formula	symmetry	case	theory	remark	result	measured
3R-LaCuO2	-	-	DFT-PBEsol	-	ΔHf -2.33 eV/atom	-
MnCoGe	Ima2	-	DFT-r2SCAN	-	mass density 7.97 g/cm^3; formation energy with respect to competing phases -9 meV atom⁻¹; cohesive energy per atom 4.19 eV/atom; electronic DOS g(EF) 0.29 per eV per atom	-
SbAs3S6	Pc	gap: HSE06, wavelength: 589, thickness: 500	an independent-particle absorption spectrum (r²SCAN+rVV10, shifted to HSE06's gap)	-	calculated offset of the absorption edge above Eg 0.14 eV; refractive index at a wavelength of 589 nm 2.84; birefringence at 589 nm 0.305	-
Ca2PCl	R-3m	-	DFT-HSE06	-	calculated bandgap energy 2.29 eV	-
NaCl-type lutetium monosulfide	-	+0.75% biaxial strain in the (001) plane	DFT-PBEsol	-	DOS near EF (about ±0.2 eV) 0.412 states/eV per atom; average band velocity magnitude at EF 9.386 10⁵ m/s; intraband plasma frequency ωp (isotropic average) 7.323 eV; free-carrier plasma energy in the ab plane 7.295 eV; intraband plasma frequency ωp (E ∥ c) 7.380 eV; product of resistivity and electron mean free path, averaged over directions 9.283 10⁻¹⁶ Ω m²	-
Cs2HfF6 (cesium hexafluorohafnate)	P-62m	-	HSEsol	-	calculated Eg^dir 8.69 eV; mass density 6.25 g/cm^3; formation energy with respect to competing phases 105 meV atom⁻¹	-
TiV2C3	I4/mmm	-	DFT-r2SCAN	-	net magnetization 0.00 μ_B/atom	-
GeNbCSn	P3m1	-	DFT-PBEsol	-	average volume per atom 18.2 Å³/atom	-
LaSi2P6	Cmc2_1	-	DFT-HSE06	-	calculated Eg^dir 1.44 eV	-
RbHgScF6	Amm2	-	r²SCAN+rVV10	-	average volume per atom 18.6 Å³/atom	-
K4HfTe4	Pnma	-	r²SCAN+rVV10	-	net magnetization 0.00 μ_B/atom	-
BaCrO2	Cmcm	-	r²SCAN+U+rVV10	-	calculated bandgap energy 1.78 eV	-
Zr4CN3	Pm-3m	-	DFT-PBEsol	-	mass density 7.234 g/cm^3; average nearest-neighbour interatomic distance 2.291 Å; cell length a 4.581 Å; mean Zr-site bond distance (CN = 6) 2.291 Å	-
YGaO3	R3c	-	DFT-r2SCAN	-	average volume per atom 11.2 Å³/atom	-
ZrICl	P21/m	-	HSE06+D3	-	net magnetization 0.00 μ_B/atom	-
LiAlGeN2	P-3m1	-	r²SCAN+rVV10	-	shear modulus μ 35.7 GPa; E 90.8 GPa	-
Pt5SnGe	P4/mmm	-	PBEsol with the coupling to phonons	-	Sommerfeld constant γ 2.44 mJ/(mol K²)	-
LuCu4Ag	F-43m	-	anisotropic Eliashberg theory in PBEsol	-	critical temperature within the anisotropic Migdal–Eliashberg formalism 0.0 K	-
RaTaN2	P4/nmm	-	r²SCAN+rVV10	-	average volume per atom 17.7 Å³/atom	-
LuAlN2	I4_1/amd	-	LAK	-	reciprocal of the direction-averaged inverse hole effective mass 0.419 m₀	-
LiZn4As3	Ibca	-	DFT-r2SCAN	-	ΔHf -0.32 eV/atom	-
ScGaN2	P3m1	+2% biaxial strain in the (0001) plane	DFT-PBEsol	-	cell length a 3.425 Å; unit-cell parameter c 5.076 Å; mass density 4.593 g/cm^3; average nearest-neighbour interatomic distance 1.993 Å; shortest bond length from Ga to its first coordination sphere 1.948 Å; longest center-to-vertex distance in the Ga coordination polyhedron 2.035 Å	-
LBO (LiB3O5)	Pna21	-	DD-r²SCANH	-	DD-r2SCANH minimum direct gap minus fundamental gap 0.00 eV	-
SrTiO3	R-3c	-	DFT-r2SCAN	-	average volume per atom 11.9 Å³/atom	SrTiO3 (Pm-3m): volume = 11.85 Å³/atom (diffraction)
ordered In0.5Ga0.5Te	I4/mcm	-	HSE06+D3	-	calculated bandgap energy 0.00 eV	-
HfNiGe	F-43m	on the lattice of HfNiSn	DFT (LDA)	-	largest local spin magnetic moment μ_spin 0.000 μB	-
ThScMn4	Cmc2_1	-	DFT-r2SCAN	-	maximum magnetic moment on an individual atom 3.63 μB; spontaneous magnetization 0.00 T; magnitude of the spin polarization at the Fermi level 5 %; ferromagnetic stabilization energy relative to the lowest competing magnetic order -173 meV per magnetic atom	-
BaHfF6 (barium hexafluorohafnate)	R-3	-	DFT-r2SCAN	-	ΔHf -4.16 eV/atom	-
hcp magnesium	P6_3/mmc	-	DFT (LDA)	doubtful	average band velocity magnitude at EF 9.387 10⁵ m/s	-
ZrIn	P4/mmm	-	the RPA on formation and cohesion (on PBEsol's orbitals)	-	atomisation energy per atom within the random phase approximation (RPA) 4.59 eV/atom	-
Ca2F3Br	R3m	-	DFT-PBEsol	-	cell length a 3.857 Å; unit-cell parameter c 24.45 Å; mass density 3.433 g/cm^3; average nearest-neighbour interatomic distance 2.371 Å; average nearest-neighbor distance around Br (CN = 10) 3.216 Å	-
SrCd(SeCN)4	P-1	-	DFT-r2SCAN	-	εs 11.2	-